First-principles data

Q: What does r2SCAN give for inverse Heusler Fe2GeRu?
A: The unscreened free-carrier plasma energy ħω_p is 4.92 eV, the lowest plasmon frequency is 9.00 eV, the plasmonic FOM (−Re ε/Im ε) at 633 nm is 0.12, the opaque-surface solar absorptance α_sol is 43 %, the fraction of daylight transmitted by a 10-nm-thick film is 18 % and the avg. Im ε_inter for λ from 800 to 2500 nm is 21.

Experiment gives NbSe2 (P63/mmc) a plasma energy of 1.21 eV (along c, conductivity sum rule to 8).
Task: estimate the r2SCAN+rVV10 result for 4H-NbSe2 (space group P-6m2, hexagonal).
Answer: unscreened free-carrier plasma energy ħω_p 1.42 eV, minimum unscreened plasma energy over polarizations 0.92 eV, lowest plasmon frequency 20.80 eV, opaque-surface solar absorptance α_sol 66 %, fraction of daylight transmitted by a 10-nm-thick film 46 % and hyperbolic window width 0.00 eV

Task: estimate the r2SCAN result for AuCu4Pd15 (space group P4/mmm, tetragonal).
Answer: unscreened free-carrier plasma energy ħω_p 6.01 eV, minimum unscreened plasma energy over polarizations 5.82 eV, plasmonic FOM (−Re ε/Im ε) at 633 nm 0.70, opaque-surface solar absorptance α_sol 27 %, fraction of daylight transmitted by a 10-nm-thick film 24 % and hyperbolic window width 0.00 eV

Task: estimate the r2SCAN result for YbRh2Ge2 (space group I4/mmm).
Answer: unscreened free-carrier plasma energy ħω_p 3.70 eV, minimum unscreened plasma energy over polarizations 3.32 eV, lowest plasmon frequency 14.83 eV, opaque-surface solar absorptance α_sol 44 %, fraction of daylight transmitted by a 10-nm-thick film 31 % and hyperbolic window width 0.00 eV

Task: estimate the r2SCAN result for CuGe2Nb (space group P4/nmm, tetragonal).
Answer: unscreened free-carrier plasma energy ħω_p 1.93 eV, minimum unscreened plasma energy over polarizations 1.83 eV, lowest plasmon frequency 18.87 eV, opaque-surface solar absorptance α_sol 46 %, fraction of daylight transmitted by a 10-nm-thick film 15 % and hyperbolic window width 0.00 eV

Task: estimate the r2SCAN result for La6Ru2Zn (space group C2/m, monoclinic).
Answer: unscreened free-carrier plasma energy ħω_p 2.31 eV, minimum unscreened plasma energy over polarizations 1.83 eV, lowest plasmon frequency 10.65 eV, plasmonic FOM (−Re ε/Im ε) at 633 nm 0.18, opaque-surface solar absorptance α_sol 38 % and fraction of daylight transmitted by a 10-nm-thick film 21 %

Q: What does r2SCAN give for AlPt2Sn (space group P21/m, monoclinic)?
A: The unscreened free-carrier plasma energy ħω_p is 6.41 eV, the minimum unscreened plasma energy over polarizations is 4.98 eV, the lowest plasmon frequency is 17.46 eV, the plasmonic FOM (−Re ε/Im ε) at 633 nm is 0.50, the opaque-surface solar absorptance α_sol is 36 % and the fraction of daylight transmitted by a 10-nm-thick film is 37 %.

Q: What does r2SCAN+rVV10 give for K2RbTe3 (space group Cmcm, orthorhombic)?
A: The unscreened free-carrier plasma energy ħω_p is 3.55 eV, the minimum unscreened plasma energy over polarizations is 0.12 eV, the lowest plasmon frequency is 2.75 eV, the transparency window width above the plasmon energy is 0.00 eV and the opaque-surface solar absorptance α_sol is 66 %.

Task: estimate the r2SCAN result for AlCu5P (space group P4/mmm, tetragonal).
Answer: unscreened free-carrier plasma energy ħω_p 6.46 eV, lowest plasmon frequency 16.76 eV, plasmonic FOM (−Re ε/Im ε) at 633 nm 0.38, opaque-surface solar absorptance α_sol 35 %, fraction of daylight transmitted by a 10-nm-thick film 34 % and hyperbolic window width 0.00 eV

Task: estimate the r2SCAN result for Al4Au3Si2Y2 (space group Cmmm, orthorhombic).
Answer: unscreened free-carrier plasma energy ħω_p 4.51 eV, minimum unscreened plasma energy over polarizations 3.17 eV, lowest plasmon frequency 15.51 eV, plasmonic FOM (−Re ε/Im ε) at 633 nm 0.30, opaque-surface solar absorptance α_sol 40 % and fraction of daylight transmitted by a 10-nm-thick film 34 %

Task: estimate the r2SCAN result for Lu2OsPd (space group P4/mmm, tetragonal).
Answer: unscreened free-carrier plasma energy ħω_p 4.09 eV, minimum unscreened plasma energy over polarizations 3.40 eV, lowest plasmon frequency 11.61 eV, opaque-surface solar absorptance α_sol 42 %, fraction of daylight transmitted by a 10-nm-thick film 25 % and hyperbolic window width 0.00 eV

Q: What does r2SCAN give for ZrGeSi (space group Cmcm)?
A: The unscreened free-carrier plasma energy ħω_p is 3.34 eV, the minimum unscreened plasma energy over polarizations is 2.07 eV, the lowest plasmon frequency is 18.09 eV, the opaque-surface solar absorptance α_sol is 42 %, the fraction of daylight transmitted by a 10-nm-thick film is 16 % and the hyperbolic window width is 0.00 eV.

Task: estimate the r2SCAN result for As2Ni6P4Sr3 (space group Immm, orthorhombic).
Answer: unscreened free-carrier plasma energy ħω_p 4.09 eV, minimum unscreened plasma energy over polarizations 2.99 eV, lowest plasmon frequency 16.09 eV, plasmonic FOM (−Re ε/Im ε) at 633 nm 0.41, opaque-surface solar absorptance α_sol 42 % and fraction of daylight transmitted by a 10-nm-thick film 53 %

Q: What does r2SCAN give for Au5Zn7 (space group C2/m, monoclinic)?
A: The unscreened free-carrier plasma energy ħω_p is 6.71 eV, the minimum unscreened plasma energy over polarizations is 5.17 eV, the lowest plasmon frequency is 11.73 eV, the plasmonic FOM (−Re ε/Im ε) at 633 nm is 1.2, the opaque-surface solar absorptance α_sol is 22 % and the fraction of daylight transmitted by a 10-nm-thick film is 23 %.

Q: What does r2SCAN give for Pt2InBi2 (space group P21/m)?
A: The unscreened free-carrier plasma energy ħω_p is 4.01 eV, the minimum unscreened plasma energy over polarizations is 3.14 eV, the lowest plasmon frequency is 10.50 eV, the plasmonic FOM (−Re ε/Im ε) at 633 nm is 0.30, the opaque-surface solar absorptance α_sol is 37 % and the fraction of daylight transmitted by a 10-nm-thick film is 24 %.

Task: estimate the r2SCAN result for AgPt3Ti8 (space group P4/mmm, tetragonal).
Answer: unscreened free-carrier plasma energy ħω_p 4.13 eV, minimum unscreened plasma energy over polarizations 2.28 eV, lowest plasmon frequency 13.01 eV, plasmonic FOM (−Re ε/Im ε) at 633 nm 0.15, opaque-surface solar absorptance α_sol 39 % and fraction of daylight transmitted by a 10-nm-thick film 18 %

Q: What does r2SCAN give for Mg3ScZn8 (space group R3m, rhombohedral)?
A: The unscreened free-carrier plasma energy ħω_p is 4.42 eV, the minimum unscreened plasma energy over polarizations is 4.33 eV, the lowest plasmon frequency is 12.50 eV, the plasmonic FOM (−Re ε/Im ε) at 633 nm is 0.49, the opaque-surface solar absorptance α_sol is 27 % and the fraction of daylight transmitted by a 10-nm-thick film is 14 %.

Q: What does r2SCAN give for Zr3PdAu2Al3 (space group P-62m)?
A: The unscreened free-carrier plasma energy ħω_p is 2.58 eV, the minimum unscreened plasma energy over polarizations is 2.13 eV, the lowest plasmon frequency is 15.30 eV, the opaque-surface solar absorptance α_sol is 45 %, the fraction of daylight transmitted by a 10-nm-thick film is 22 % and the hyperbolic window width is 0.00 eV.

Q: What does r2SCAN+rVV10 give for CuAu-type BiNa?
A: The unscreened free-carrier plasma energy ħω_p is 7.66 eV, the minimum unscreened plasma energy over polarizations is 3.35 eV, the lowest plasmon frequency is 3.65 eV, the transparency window width above the plasmon energy is 0.28 eV, the plasmonic FOM (−Re ε/Im ε) at 633 nm is 9.0 and the opaque-surface solar absorptance α_sol is 25 %.

Task: estimate the r2SCAN result for CGaTeY4 (space group Cmcm, orthorhombic).
Answer: unscreened free-carrier plasma energy ħω_p 2.09 eV, minimum unscreened plasma energy over polarizations 1.84 eV, lowest plasmon frequency 14.43 eV, opaque-surface solar absorptance α_sol 52 %, fraction of daylight transmitted by a 10-nm-thick film 37 % and hyperbolic window width 0.00 eV

Task: estimate the r2SCAN result for Ag4Al4La3 (space group Immm, orthorhombic).
Answer: unscreened free-carrier plasma energy ħω_p 3.67 eV, minimum unscreened plasma energy over polarizations 2.86 eV, lowest plasmon frequency 11.80 eV, plasmonic FOM (−Re ε/Im ε) at 633 nm 0.23, opaque-surface solar absorptance α_sol 40 % and fraction of daylight transmitted by a 10-nm-thick film 37 %

Task: estimate the r2SCAN result for Sc5Au4Zn (space group P4/mmm).
Answer: unscreened free-carrier plasma energy ħω_p 4.84 eV, minimum unscreened plasma energy over polarizations 3.93 eV, lowest plasmon frequency 12.25 eV, plasmonic FOM (−Re ε/Im ε) at 633 nm 0.33, opaque-surface solar absorptance α_sol 43 % and fraction of daylight transmitted by a 10-nm-thick film 52 %

Q: What does r2SCAN give for Sc3Pd2Si3 (space group Cmcm)?
A: The unscreened free-carrier plasma energy ħω_p is 2.61 eV, the minimum unscreened plasma energy over polarizations is 1.63 eV, the lowest plasmon frequency is 16.34 eV, the opaque-surface solar absorptance α_sol is 49 %, the fraction of daylight transmitted by a 10-nm-thick film is 27 % and the hyperbolic window width is 0.00 eV.

Task: estimate the r2SCAN result for BaPd2Si (space group Pmmn, orthorhombic).
Answer: unscreened free-carrier plasma energy ħω_p 4.01 eV, minimum unscreened plasma energy over polarizations 1.18 eV, lowest plasmon frequency 10.76 eV, plasmonic FOM (−Re ε/Im ε) at 633 nm 0.23, opaque-surface solar absorptance α_sol 45 % and fraction of daylight transmitted by a 10-nm-thick film 40 %